Computed values

1. Bi3SICl2 in C2/m: r²SCAN+rVV10 net moment 0.00 μB per atom
2. CuMg<sub>9</sub>O<sub>10</sub> in P-3m1: GGA-PBE volume 10.0 Å³ per atom
3. Cs4PdGa5 in I4mm: r²SCAN, from the optical spectrum plasma energy of the free electrons 2.37 eV
4. C<sub>2</sub>GeSi in R3m, under biaxial strain of +2.4% in the (0001) plane: SCAN mean electron mass 0.34 electron masses
5. I<sub>4</sub>MgPd in Cm: r²SCAN+rVV10 energy of formation -0.67 eV per atom
6. cubic barium metastannate: GGA-PBE density 6.93 g/cm³, cohesive energy 5.05 eV/atom [expt.: density = 7.24 g/cm³ (cubic, 298 K)]
7. As<sub>2</sub>AuCu<sub>2</sub>K<sub>3</sub> in C2/m: r²SCAN+rVV10 volume 24.6 Å³ per atom
8. Be<sub>4</sub>S<sub>3</sub>Te in P-43m: PBE0@PBE computed band gap 3.25 eV
9. D022 NbPd3 in I4/mmm: PET-OMat-S (machine-learned potential) energy of formation -0.42 eV per atom
10. Li2CN2 in I4/mmm, -1% uniaxial strain along [001]: GGA-PBEsol volume 11.6 Å³ per atom [expt.: unstrained Li2CN2 (I4/mmm): volume = 11.78 Å³/atom (diffraction)]
11. CGa<sub>7</sub>Nb<sub>2</sub> in R-3m: r²SCAN, from the optical spectrum plasma energy of the free electrons 6.19 eV
12. LiO<sub>2</sub>Sb in P4mm, two-dimensional structure, thickness of 4 layers: LDA cleavage energy 0.48 J/m²
13. Ir<sub>2</sub>P<sub>2</sub>Pm in P4/nmm: r²SCAN (remark: 4f levels left out) computed band gap 0.00 eV
14. Ti2Ni2InSb in P-4m2: r²SCAN net moment 0.00 μB per atom
15. Hf<sub>2</sub>N<sub>4</sub>TaZr in I-4m2: r²SCAN lowest optical phonon at the zone centre (negative if imaginary) 86.49 cm⁻¹
16. Sr(OH)F (strontium hydroxide fluoride) in Pmn2<sub>1</sub>: r²SCAN energy of formation -2.78 eV per atom
17. AgAl3 in P63/mmc, on the lattice of IrAl3: GGA-PBEsol computed band gap 0.00 eV
18. SnWO4 in Pnna: r²SCAN density 7.36 g/cm³, energy above competing phases 1 meV/atom, cohesive energy 5.79 eV/atom
19. CrF<sub>5</sub>NaRb<sub>2</sub> in P4/mmm: r²SCAN+U+rVV10 density 3.75 g/cm³, energy above competing phases 110 meV/atom
20. BrClK<sub>2</sub> in P4/mmm: GGA-PBE mean electron mass 0.42 electron masses
21. TaNbN in P31m: PET-MAD-S 1.6 (machine-learned potential) shear modulus (Hill average) 101.3 GPa, Young's modulus (Hill average) 264.9 GPa, elastic constant C11 349.1 GPa, elastic constant C12 142.0 GPa, elastic constant C13 186.9 GPa, elastic constant C33 331.2 GPa
22. CrF<sub>3</sub> (chromic fluoride) in R-3c, double counting: following, kelvin: 600: PBEsol+DMFT at 600 K, paramagnetic gap of the paramagnet by DMFT 3.8 eV, paramagnet's largest lasting local moment along one axis by DMFT 2.9 μB, largest instantaneous local moment along one axis by DMFT 3.02 μB
23. GaBPSb in P3m1: r²SCAN computed smallest direct gap 1.108 eV
24. CuY in Pm-3m: AM05 density of states within about 0.2 eV of the Fermi level 0.573 states/eV per atom, mean Fermi velocity 5.898 10⁵ m/s